Calculated properties

DFT-PBEsol predicts that Nb (niobium metal) has an average linear CTE at 300 K of 6.964 ppm/°C, an overall Grueneisen parameter (T = 300 K) of 1.638, an isobaric heat capacity at 300 K of 25.05 J/(mol K) and an entropy at 298.15 K of 35.43 J/(mol K). Experiment gives it a linear thermal expansion coefficient of 7.2 10⁻⁶/K, a Grüneisen parameter of 1.59 (298 K, ultrasonic bulk modulus with handbook expansion and heat capacity), a heat capacity of 24.7 J/(mol K) (single crystal, 298 K) and a standard entropy of 36.4 J/(mol K) (298.15 K, evaluated compilation).
PET-OMAD-S (machine-learned potential) predicts that anatase titania (TiO2) (space group I4₁/amd) has an average linear CTE at 300 K of 6.032 ppm/°C, an overall Grueneisen parameter (T = 300 K) of 1.189, an isobaric heat capacity at 300 K of 56.58 J/(mol K) and an entropy at 298.15 K of 52.29 J/(mol K). Experimentally, it has a linear thermal expansion coefficient of 10.2 10⁻⁶/K (anatase, polycrystal), a heat capacity of 56.7 J/(mol K) (anatase, 298 K) and a standard entropy of 50 J/(mol K) (anatase, 298.15 K). Experimentally, TiO2 (phase not stated) has a Grüneisen parameter of 1.72.
PET-OMAD-S (machine-learned potential) gives ZrHf₃C₄ (space group Pm3̄m) an average linear CTE at 300 K of 6.132 ppm/°C, an overall Grueneisen parameter (T = 300 K) of 1.597, an isobaric heat capacity at 300 K of 154.48 J/(mol K) and an entropy at 298.15 K of 159.36 J/(mol K).
DFT-PBEsol predicts that RuSiO₄ (space group I4₁md) has an average linear CTE at 300 K of 4.181 ppm/°C, an overall Grueneisen parameter (T = 300 K) of 1.203, an isobaric heat capacity at 300 K of 98.16 J/(mol K) and an entropy at 298.15 K of 69.18 J/(mol K).